compound; symmetry; case; lab value; theory; remark; result
cubic calcium difluoride; -; -; shear modulus = 42.7 GPa (polycrystal, 298 K, Hill average computed from single-crystal elastic constants), Young's modulus = 108 GPa (cubic, 293 K, polycrystal average from single-crystal data), C11 = 164.6 GPa (fluorspar, single crystal, 298 K), C12 = 47 GPa (single crystal, 298 K), C44 = 33.7 GPa (cubic, single crystal); DFT-PBEsol; -; "shear modulus (VRH average) 42.12 GPa; VRH-averaged elastic modulus E 108.9 GPa; elastic stiffness constant C11 166.0 GPa; elastic stiffness constant C12 48.18 GPa; elastic stiffness constant C44 33.56 GPa"
As4Ba2CoMn3; C2/m; -; -; DFT (r2SCAN); -; "volumetric mass density 5.83 g cm⁻³; energy relative to competing phases 37 meV per atom; E_coh per atom 3.86 eV/atom; electronic DOS g(E_F) 0.06 per eV per atom"
ZnCdSe2 on GaIn3As4 at +0% strain, cation first; -; -; -; DFT-PBEsol; -; barrier layer strain (absolute value) 2.10 %
Au5Ho2; C2/m; -; -; DFT-PBE; -; formation energy per atom -0.75 eV/atom
Cd13Sb10; P1; -; -; r2SCAN+rVV10; -; "shear modulus 19.7 GPa; Young's modulus 52.1 GPa"
As2PbSi; R3m; -; -; optB86b-vdW; doubtful: it includes the strain energy of another functional's geometry; formation energy per atom 0.15 eV/atom
O6V5; P-1; -; -; r2SCAN+U; -; volumetric mass density 5.14 g cm⁻³
AlB2-type magnesium diboride; P6/mmm; biaxially strained by -2.4% in the (11-20) plane; MgB2 (P6/mmm): plasma energy = 6.3 eV (roughly, along c, from the spectral weight below 1.7 eV, at room temperature, by ellipsometry and reflectivity, on a single crystal); DFT-PBE; -; "DOS within ~0.2 eV of E_F 0.228 states/eV per atom; average v_F 8.486 10⁵ m/s; unscreened plasma energy averaged over polarisation directions 7.253 eV; directionally averaged resistivity–mean free path product 8.665 10⁻¹⁶ Ω m²; strain energy 13.79 meV per atom; ⟨σ_∥⟩ (tension positive) -10.06 GPa"
SnSe, doped with 10^18.25 cm⁻³ Na, grown at 310 °C with anion share 1; -; -; -; r2SCAN; in holes, at the solubility limit; log₁₀(doping limit/cm⁻³) 19.96
BaRaS4Si; Pnma; -; -; DD-RSH-CAM with spin-orbit coupling; -; calculated bandgap energy 5.04 eV
Hf3Ni4Be2Si2; Immm; -; -; DFT (r2SCAN); -; formation energy per atom -0.63 eV/atom
PbV2O6; P-3; -; -; G0W0 from r2SCAN (with r2SCAN's spin-orbit coupling added); -; "smallest direct bandgap in single-shot GW (G₀W₀) with spin–orbit effects 3.33 eV; calculated energy of the minimum direct gap above E_g in G₀W₀ with SO coupling 0.47 eV"
wurtzite ZnTe; P63mc; -; -; DFT-PBE; -; E − E_ZB 6.81 meV per atom
F6I2Sb; Fmmm; -; -; optB86b-vdW; -; net magnetic moment μ 0.00 μ_B/atom
GeHfSi; Cmcm; compare: mixture; -; DFT (LDA); -; "V_LDA 16.26 Å³/atom; LDA formation energy -0.619 eV/atom"
HgRb2Te; Fm-3m; -; -; r2SCAN+rVV10; -; net magnetic moment μ 0.00 μ_B/atom
Br11Ge4Li3; C2/m; -; -; hybrid DFT (HSE06); -; calculated direct gap E_g^dir 3.40 eV
F2K; P4/mmm; -; -; DFT-PBE; -; "highest magnetic moment on any atom 0.37 Bohr magnetons; μ_0M_s 0.00 T"
antifluorite dirubidium telluride; Fm-3m; -2% uniaxial deformation along [001]; -; hybrid DFT (HSE06); -; calculated E_g (direct) 2.794 eV
cesium hexafluorotantalate(V); Fm-3m; -; -; hybrid DFT (HSE06); -; "calculated direct gap E_g^dir 8.86 eV; volumetric mass density 2.94 g cm⁻³"
O5PbSiTi; C2/c; -; -; DFT (r2SCAN); -; "volumetric mass density 6.06 g cm⁻³; E_coh per atom 6.01 eV/atom"
lithium metaphosphate; R3c; -; LiPO3 (phase not stated): density = 2.461 g/cm³; DFT (r2SCAN); -; "volumetric mass density 3.98 g cm⁻³; energy relative to competing phases 471 meV per atom; E_coh per atom 4.68 eV/atom"
LiPd; Cmcm; -; -; DFT (r2SCAN); -; "volumetric mass density 6.63 g cm⁻³; energy relative to competing phases 141 meV per atom; E_coh per atom 3.11 eV/atom; electronic DOS g(E_F) 0.26 per eV per atom"
1T-platinum ditelluride; -; -; plasma energy = 3.43 eV (in the basal plane, at 10 K, from infrared reflectivity, on a single crystal); r2SCAN, from the optical spectrum; -; free-carrier plasma energy 4.29 eV